Computed values

1. Mn$_{3}$V$_{2}$O$_{8}$ (manganese orthovanadate) (space group C2/m): DFT (r2SCAN) maximum atomic magnetic moment μ$_{max}$ 4.03 Bohr magnetons, μ$_{0M}$ 1.27 T, magnetic energy difference ΔE = E$_{other}$ − E$_{FM}$ (lowest-energy other order) 11 meV per magnetic atom [measured: Mn3V2O8 (Cmce): ordered moment = 3.9 μB (for Mn, 3.04 K, neutron powder diffraction)]
2. SrCaGe (space group Pnma): r2SCAN+rVV10, averaged at 300 K direction-averaged hole mass 0.70 m_e
3. Mn2Co3B4 (space group Immm): a learned potential, quasi-harmonic to first order, on a structure that the potential relaxed and DFT didn't direction-averaged linear CTE at room temperature (MLIP) 8.3 ×10⁻⁶ K⁻¹, average linear CTE (300–1000 K, MLIP) 9.9 ×10⁻⁶ K⁻¹, mean Grüneisen constant at room temperature using a machine-learned force field 1.27, constant-volume temperature derivative of pressure at room temperature from a machine-learned force field 4.48 MPa/K, lattice thermal expansion coefficient (1/a)(da/dT) at room temperature with an ML potential 4.3 ×10⁻⁶ K⁻¹, linear thermal expansion coefficient along the b axis at room temperature from a machine-learned potential 9.2 ×10⁻⁶ K⁻¹
4. Na$_{5}$Li$_{2}$Hg (space group P4/mmm), element: O: the filling of voids (a learned potential's choice of filling) incorporated O content x (atoms/f.u.) 2
5. Ni3S2 (space group Ia-3d): DFT (r2SCAN) density ρ 6.01 g/cm^3, decomposition energy (negative if stable) 199 meV per atom, cohesive energy per atom 4.21 eV/atom, total DOS at the Fermi energy 0.84 per eV per atom [measured: Ni3S2 (R32): cohesive energy = 4.3 eV per atom; Ni3S2 (heazlewoodite, R32): density = 5.867 g/cm³ (at STP)]
6. Fe$_{3}$AlO$_{6}$ (space group R32): PBE+U magnetic moment 0.0 μB per atom
7. BiGaCl$_{6}$ (space group P1): r2SCAN+rVV10 formation enthalpy -1.3 eV/atom
8. Cs$_{2}$RbAg$_{3}$P$_{2}$ (space group R$\bar{3}$m): DFT (r2SCAN) magnetic moment 0.0 μB per atom
9. SrLaVO4 (space group I4mm): DFT-PBEsol formation enthalpy -3.0 eV/atom
10. Au1 Lu1 Te2 (space group No. 156): DFT (r2SCAN) formation enthalpy -0.9 eV/atom
11. Ir6Ga2B (space group Fm-3m): DFT (r2SCAN) K$_{0}$ 286 GPa
12. LaOSe (space group P21/c): r2SCAN+rVV10 magnetic moment 0.0 μB per atom
13. 2H-lead(II) iodide, carriers: electrons: PBEsol, with HSE06's band energies fraction of the electron resistivity due to acoustic-phonon scattering 0.0 %, m*$_{DOS}$ (electrons, HSE06 bands) 0.46 m_e
14. BaGa$_{2}$ (space group P4/nmm): DFT (r2SCAN) theoretical electronic band gap 0.0 eV
15. Ag$_{2}$SeO$_{3}$ (silver selenite) (space group P31m): r2SCAN+rVV10, averaged at 300 K direction-averaged hole mass 1.36 m_e
16. ordered Hf$_{0.5}$Ti$_{0.5}$O$_{2}$ (space group P2/c): DFT (r2SCAN) density ρ 6.33 g/cm^3, decomposition energy (negative if stable) 38 meV per atom, cohesive energy per atom 7.26 eV/atom [measured: Hf0.5Ti0.5O2 (Pbcn): density = 7.21 g/cm³]
17. CuAu-ordered GaAlAs2 (space group P-4m2): DFT (r2SCAN) density ρ 4.48 g/cm^3, decomposition energy (negative if stable) 4 meV per atom, cohesive energy per atom 3.58 eV/atom
18. Sc3Ti2VSi3 (space group Pmmn): DFT-PBE magnetic moment 0.0 μB per atom
19. Hf2TaC2N (space group P3m1): DFT (LDA) average DOS within approximately ±0.2 eV of the Fermi level 0.272 states/eV per atom
20. Ca$_{2}$FeO$_{3}$Br (space group P4/nmm): r2SCAN+U+rVV10 E$_{exfol}$ 18.1 meV Å⁻²
21. MgPtGa$_{2}$ (space group Fm$\bar{3}$m): r2SCAN, from the optical spectrum intraband plasma energy ħω_p 5.83 eV
22. delafossite ScCuO$_{2}$ (space group R$\bar{3}$m), P = 4.5 GPa: DFT-PBEsol ε(0) 13
23. TaNbCN (space group R3m), (11-20) surface, 4.7 Å film: DFT-PBE E$_{surf}$ 2.8 J m⁻²
24. ordered Hf$_{0.5}$Zr$_{0.25}$Ti$_{0.25}$O$_{2}$ (space group P$\bar{4}$m2), P = 1.5 GPa: r2SCANh theoretical minimum direct energy gap 3.545 eV
25. LuNbSe$_{6}$ (space group Pm), free-standing 2D crystal, 2-layer stack: PBE+D3(BJ) (remark: doubtful) cleavage energy E$_{cl}$ 0.5 J m⁻²
26. skippenite (Bi2Se2Te) (space group R-3m): DFT (LDA) average volume per atom 29 Å³/atom [measured: volume = 29.43 Å³/atom (diffraction)]
27. TaWAl$_{6}$ (space group Cmmm): DFT (r2SCAN) lowest optical-branch frequency at the BZ center (negative for an imaginary mode) 82.75 1/cm, λ$_{e}$-ph 0.542, electronic mean free path at room temperature 5.945 nm
28. hcp yttrium (space group P6$_{3}$/mmc): DFT-PBE lowest optical-branch frequency at the BZ center (negative for an imaginary mode) 87.55 1/cm
29. CoAl3 (space group Pm-3m), +2.4% uniaxial strain along [111]: SCAN theoretical electronic band gap 0.0 eV
30. AlBN$_{2}$ (space group R3m), +0.8% biaxial strain parallel to (0001): HSE06@PBE theoretical minimum direct energy gap 5.380 eV
31. NbMo$_{5}$ (space group P$\bar{3}$m1), wavelength: 633, thickness: 10: r2SCAN, from the optical spectrum intraband plasma energy ħω_p 7.99 eV
32. (H$_{3}$O)Cl·H$_{2}$O (space group Pm): hybrid DFT (HSE06) theoretical minimum vertical gap between the valence and conduction bands 6.57 eV